DFT results

Formula, Symmetry, Theory, Remark, Enthalpy of formation [eV atom⁻¹], experiment
TiCr2CN2, P3m1, r²SCAN, -, -0.57, -
Na4USe5, I4/m, r²SCAN+rVV10, -, -1.29, -
TaCl5, C2/m, r²SCAN+rVV10, -, -1.65, "formation enthalpy -859 kJ/mol, or -1.484 eV/atom (monoclinic, 298 K)"
Sr2YIrO6, P21/c, r²SCAN, -, -2.60, -
YSc3Al4Ge4, Cm, r²SCAN-L, -, -0.61, -
Sc2NiAl, P4/mmm, r²SCAN, -, -0.47, -
Y2CoTi2N5, Cm, r²SCAN, -, -1.55, -
NaSbTe2, P4mm, GGA-PBEsol, -, -0.39, -
MgTe, R3m, HSE06+D3, -, -0.97, "MgTe (wurtzite (B4), P63mc): formation enthalpy -208 kJ/mol (298 K)"
Mg2Rh3Te, P-3m1, r²SCAN, -, -0.47, -
LiPa3U3S8, R-3m, r²SCAN, -, -1.78, -
NaSn(HPO4)F, Pnma, r²SCAN+rVV10, -, -2.16, -
C4H6N2O, C2/c, r²SCAN+rVV10, -, -0.23, -
Mg3ZnAl3Ge2, P-62m, SCAN+rVV10, doubtful: it includes the strain energy of another functional's geometry, -0.15, -
TiW2NbSe8, P-6m2, LDA, doubtful: it includes the strain energy of another functional's geometry, -0.75, -
Sr2AuPd3Ga4, P-4m2, SCAN, doubtful: it includes the strain energy of another functional's geometry, -0.77, -
Sc2C, P-3m1, r²SCAN, -, -0.55, -
Ca2Au3Al, Cm, r²SCAN, -, -0.76, -
NbRh, P4/mmm, BEEF-vdW, -, -0.42, -
W3Re2B4C3, P3m1, r²SCAN, -, -0.31, -
C2Br4S2, P21/c, rVV10, -, 0.07, -
Pb5S2I6, C2/m, rVV10, -, -0.62, -
SbTeI, C2/m, HSE, -, -0.26, "formation enthalpy -55.9 kJ/mol (at 298 K, by electromotive force measurements)"
B5N4Sb, I-4m2, SevenNet-l3i5 (machine-learned potential), -, -0.58, -
InGa2Te3, C2/m, r²SCANh, -, -0.47, -
C30H26F8S2, P-1, r²SCAN+rVV10, -, -0.30, -
Na2MoF6, P-31m, GGA-PBEsol, -, -2.62, -
MgInRhO4, P4122, r²SCAN, -, -1.82, -
Zr4AlB7, P-6m2, GGA-PBEsol, -, -0.84, -
Fr3ZnH5, I4/mcm, r²SCAN, -, -0.27, -
SrCa2SiO5, I4/mcm, GGA-PBEsol, -, -3.08, -
Ba2CdRuO6, C2/m, r²SCAN, -, -1.99, -